composition, source, cell volume [Å³]
"RuB2 (orthorhombic layered, puckered boron honeycomb, Pmmn, Z = 2, powder x-ray diffraction)", experimental, 53.84
"Dy2InGe2 (P4/mbm, Z = 2, 120 K, diffraction)", experimental, 221.9
"PdBe5 (face-centred cubic, F-43m, Z = 4)", experimental, 215.4
"Sr3NiIrO6 (rhombohedral chain structure (K4CdCl6-type), R-3c, hexagonal axes, Z = 6, 100 K, hexagonal setting, neutron powder diffraction)", experimental, 892.9
"TmP5O14 (C2/c, Z = 8, diffraction)", experimental, 2013
"Na2ZrGeO5 (P21/c, 72 atoms per cell, diffraction)", experimental, 942.4
"MnSnPt (F-43m, 12 atoms per cell, diffraction)", experimental, 245.8
"La4B4Br5 (C2/m, 52 atoms per cell, diffraction)", experimental, 1332